When a neutral S vacancy (site 2 of 4) in Rb2AgPS4 (P-1) (32-atom cell) is calculated with DD-r2SCANH, the calculated largest gap near EF is 4.257 eV and the calculated electronic gap between occupied and empty levels is 4.257 eV. In experiments on undoped Rb2AgPS4 (P-1), the band gap is 2.6 eV (298 K, diffuse reflectance).

When a neutral S antisite on the Te site (S_Te) (next to 6 Bi) in Ge2Bi2S2Te3 (R3m) (calculated in a cell of 36 atoms) is calculated with HSE06, the calculated largest gap near EF is 0.593 eV and the calculated electronic gap between occupied and empty levels is 0.593 eV.

We ran HISS on Co substituting for Nb in LiNbO2 (P63/mmc) (5.56% Co) (remark: doubtful) and found that its calculated largest gap near EF is 0.785 eV.

When a substitutional Ta impurity at the Se site (Ta_Se) (site 2 of 2) in rhombohedral indium monoselenide (on 1 of 14 sublattice sites) is calculated with LDA (remark: doubtful: the moment doesn't fit the electron count, so bands are partly filled on this k-mesh), the calculated largest gap near EF is 0.635 eV and the calculated electronic gap between occupied and empty levels is 0.000 eV. As measured, undoped InSe (rhombohedral, R3m) has a band gap of 1.32 eV (indirect).

When a neutral Zr antisite on the Li site (Zr_Li) (site 2 of 2) in Rb2Li2ZrTe4 (C2) (calculated in a cell of 36 atoms) is calculated with HSE06, the calculated largest gap near EF is 1.070 eV, the calculated electronic gap between occupied and empty levels is 1.070 eV, the net μ_spin per cell is 1 μ_B and the largest atomic spin magnetic moment is 0.237 μ_B.

When a substitutional Ta impurity at the Mg site (Ta_Mg) (6-fold site) in majindeite (Mg2Mo3O8) (on 1 of 4 sublattice sites) is calculated with SOGGA (remark: doubtful: a label or description may not fit the structure that was computed), the calculated largest gap near EF is 0.380 eV and the calculated electronic gap between occupied and empty levels is 0.000 eV.

We ran PBEsol on a substitutional Cl impurity at the Te site (Cl_Te) (site 2 of 3) in HgZn5Se3Te3 (Cm) (on 1 of 9 sublattice sites) and found that its calculated largest gap near EF is 0.467 eV and its calculated electronic gap between occupied and empty levels is 0.000 eV.

We ran HISS on the neutral S vacancy (V_S) (site 2 of 2) in KNaLi2S2 (P4mm) (calculated in a cell of 24 atoms) and found that its calculated largest gap near EF is 2.730 eV and its calculated electronic gap between occupied and empty levels is 1.049 eV.

When ST12 germanium is calculated with r2SCAN0, the calculated largest gap near EF is 1.526 eV and the calculated electronic gap between occupied and empty levels is 1.526 eV.

When a substitutional Lu impurity at the Sn site (Lu_Sn) in pyrite-type tin dioxide (Pa-3) (on 1 of 8 sublattice sites) is calculated with HSE06, the calculated largest gap near EF is 2.656 eV, the calculated electronic gap between occupied and empty levels is 0.000 eV, the net μ_spin per cell is 1 μ_B and the largest atomic spin magnetic moment is 0.100 μ_B. Experimentally, undoped SnO2 (phase not stated) has a band gap of 3.6 eV (macroscopic bulk).

We ran HSE06 on magnesium germanium phosphide (I-42d) and found that its calculated largest gap near EF is 2.122 eV and its calculated electronic gap between occupied and empty levels is 2.122 eV. Experiment gives MgGeP2 (sphalerite, F-43m) a band gap of 2.0 eV.

When the neutral Cl vacancy (V_Cl) in CuIn2Se3Cl (P1) (calculated in a cell of 35 atoms) is calculated with RS-DDH, the calculated largest gap near EF is 1.371 eV, the calculated electronic gap between occupied and empty levels is 0.379 eV, the net μ_spin per cell is 1 μ_B and the largest atomic spin magnetic moment is 0.261 μ_B.